* Zr3PtC (Cmcm): DFT-r2SCAN N(EF) with SOC 0.52 per eV per atom, E_coh (SOC) 6.85 eV/atom
* CaYAsSe (R3m): r2SCAN+rVV10 stiffness coefficient c11 125 GPa, stiffness coefficient c12 31.9 GPa, stiffness coefficient c13 38.4 GPa, stiffness coefficient c33 110 GPa, stiffness coefficient c44 50.9 GPa, stiffness coefficient c14 11.4 GPa
* DyCu5Ga7 (Imm2): DFT-r2SCAN volume 14.7 Å^3/atom
* InGaTe2 (P3m1), +2.4% biaxial strain in the (0001) plane, other dimensions held: r2SCAN+D3(BJ) energy relative to the unstrained structure 9.454 meV per atom, mean in-plane stress σ∥ (positive = tensile) 1.806 GPa
* AgGeBO4 (I-4): DFT-r2SCAN high-frequency relative permittivity 3.33, ionic contribution to the dielectric constant 4.06, optical refractive index 1.83, birefringence Δn 0.032, below-bandgap Fresnel reflectance 0.085, high-frequency polarizability α∞ 8.72 Å³ per formula unit
* ordered ZnSe0.8S0.2 (R3m): r2SCAN+rVV10 theoretical direct gap Eg^dir 1.90 eV; vs expt.: ZnSe0.8S0.2 (P63mc): band gap 2.84 eV (nanostructure, UV-vis absorption edge)
* Au0.476Pt0.524Al2 (Fm-3m), random alloy: DFT-r2SCAN E_form -0.74 eV/atom
* α-quartz SiO2, carbon–tin complex (CSi–SnSi): DFT-HSE06 (remark: the host may rearrange around C_Si–Sn_Si(-2)) total magnetic moment in charge state -2 0 μ_B
* Mg2NbRh2 (Cmmm): DFT-r2SCAN interband contribution to ε2 at 3 eV 13, interband contribution to ε2 at 5 eV 8.9
* CaAgInF6 (P42nm), conduction electrons: r2SCAN with spin–orbit coupling thermopower S with 1e+18 carriers/cm³ at 900 K -562 μV K⁻¹, thermopower S with 1e+19 carriers/cm³ at 900 K -366 μV K⁻¹, thermopower S with 1e+20 carriers/cm³ at 900 K -180 μV K⁻¹
* TiMnAs (Pnma): DFT-r2SCAN abs(CQ) for Mn 17.1 MHz, highest nuclear quadrupole resonance frequency of manganese 4.73 MHz, EFG Vzz (As) -2.58 ×10²¹ V/m², EFG asymmetry parameter η at the As site 0.41, abs(CQ) for As 19.4 MHz, highest nuclear quadrupole resonance frequency of arsenic 9.97 MHz
* LiV2(PO4)3 (P21/c): r2SCAN+U fractional change in magnetic moment per fractional change in volume 0.24, B 73.5 GPa
* Zr2Ta4Sn3C3 (C2/c): DFT-r2SCAN EFG Vzz (Zr) 2.25 ×10²¹ V/m², EFG asymmetry parameter η at the Zr site 0.85, abs(CQ) for Zr 9.58 MHz, highest nuclear quadrupole resonance frequency of zirconium 2.60 MHz
* double perovskite Ba2YOsO6: DFT-r2SCAN root-mean-square displacement of Ba along one axis at 0 K 0.037 Å, root-mean-square displacement of Y along one axis at 0 K 0.032 Å, root-mean-square displacement of Os along one axis at 0 K 0.025 Å, root-mean-square displacement of O along one axis at 0 K 0.061 Å
* Pd3ZnSb (P21/m): DFT-r2SCAN volume 16.0 Å^3/atom
* SrI2-type CaCl2: DFT-r2SCAN shear modulus of elasticity 18 GPa, Young's modulus E 46 GPa